{"compound": "monoclinic IrI₂Cl", "space_group": "C2/m, #12", "method": "r2SCAN+rVV10", "remark": "without LO-TO splitting", "highest zone-center phonon frequency [cm⁻¹]": 280}
{"compound": "orthorhombic Li₃Pt₃H₂", "space_group": "Cmmm, #65", "method": "PBEsol", "density [g/cm³]": 12.15, "states at Fermi level [per eV per atom]": 0.26}
{"compound": "TaNi3", "space_group": "P4/mmm", "method": "r2SCAN", "net magnetic moment [μB per atom]": 0.00}
{"compound": "CrSnSe2", "space_group": "Cmcm", "method": "r2SCAN+rVV10", "theoretical band gap [eV]": 0.47}
{"compound": "orthorhombic Ge₂AsP", "space_group": "Pnma, #62", "method": "r2SCAN+D4", "formation energy [eV per atom]": -0.02}
{"compound": "orthorhombic La₂MnO₂Se₂", "space_group": "Ibam, #72", "method": "r2SCAN", "density [g/cm³]": 5.77, "energy above competing phases [meV/atom]": -23, "cohesive energy [eV/atom]": 5.84}
{"compound": "rhombohedral MgGa₄N₄", "space_group": "R-3m, #166", "method": "HSE06", "formation energy [eV per atom]": -0.50}
{"compound": "trigonal Ge₅H₂I₂", "space_group": "P-3m1, #164", "method": "r2SCAN+D4", "net magnetic moment [μB per atom]": 0.00}
{"compound": "orthorhombic SrEuZr₂O₆", "space_group": "Imm2, #44", "method": "r2SCAN", "formation energy [eV per atom]": -3.57}
{"compound": "Y4NiGa12", "space_group": "Im-3m", "method": "r2SCAN", "density [g/cm³]": 6.70, "energy above competing phases [meV/atom]": 30, "cohesive energy [eV/atom]": 3.84, "states at Fermi level [per eV per atom]": 0.17}
{"compound": "cubic AlGa₃N₄", "space_group": "P-43m, #215", "method": "vdW-DF", "volume [Å³ per atom]": 11.9}
{"compound": "fcc Ca", "system": "at 3 GPa", "method": "PET-OMAD-S (machine-learned potential)", "volume [Å³ per atom]": 35.2, "observed": "Ca (Fm-3m) at ambient pressure: volume 43.34 Å³/atom (diffraction)"}
{"compound": "tetragonal ScTiH₄", "space_group": "P4/mmm, #123", "method": "r2SCAN", "largest atomic moment [μB]": 0.56, "magnetisation [T]": 0.00, "size of the spin polarisation at Fermi level [%]": 0.0, "lead of parallel spins over the best other order [meV per magnetic atom]": -58}
{"compound": "CuMnF4", "space_group": "C2/m", "method": "r2SCAN+U", "volume [Å³ per atom]": 11.5}
{"compound": "1T-PtSe₂", "space_group": "P-3m1, #164", "system": "isolated sheet, 1 layer", "method": "LDA", "cleavage energy [J/m²]": 0.38}
{"compound": "orthorhombic NaMn₃O₆", "space_group": "Cmcm, #63", "method": "r2SCAN+U", "density [g/cm³]": 3.79}
{"compound": "KAcSiSe4", "space_group": "P21", "system": "interstitial H", "method": "r2SCAN+rVV10, against HSE06's band edges", "defect's donor level, below the conduction-band bottom [eV]": 1.55, "defect's acceptor level, above the valence-band top [eV]": 1.53, "defect's deepest level, from the nearer band edge [eV]": 1.53}
{"compound": "cubic Zr₂CdTe", "space_group": "Fm-3m, #225", "method": "PBEsol", "volume [Å³ per atom]": 21.3}
{"compound": "body-centered cubic Li", "system": "-1.6% biaxial strain in the (001) plane", "method": "PBEsol", "resistivity at 300 K [μΩ cm]": 11.1, "observed": "unstrained Li (Im-3m): resistivity 8.55 μΩ cm (273 K, conductivity)"}
{"compound": "Pb", "space_group": "Fm-3m", "system": "(110) surface", "method": "PBE", "work function [eV]": 3.70, "observed": "Pb (Fm-3m): work function 4.25 eV"}
{"compound": "wurtzite AlN", "space_group": "P63mc", "system": "+2.4% biaxial strain in the (0001) plane, other dimensions held", "method": "WC", "energy relative to the unstrained cell [meV/atom]": 18.36, "mean in-plane stress, positive in tension [GPa]": 11.04}
{"compound": "perovskite NdScO₃", "method": "r2SCAN", "density [g/cm³]": 6.07, "energy above competing phases [meV/atom]": -47, "observed": "density 6.122 g/cm³ (perovskite, from unit-cell volume)"}
{"compound": "monoclinic CoCrO(AsO₄)", "space_group": "C2/c, #15", "method": "HSE06", "volume [Å³ per atom]": 11.6}
{"compound": "monoclinic YO(OH)", "method": "PBE", "density [g/cm³]": 4.49, "energy above competing phases [meV/atom]": -11, "cohesive energy [eV/atom]": 5.82}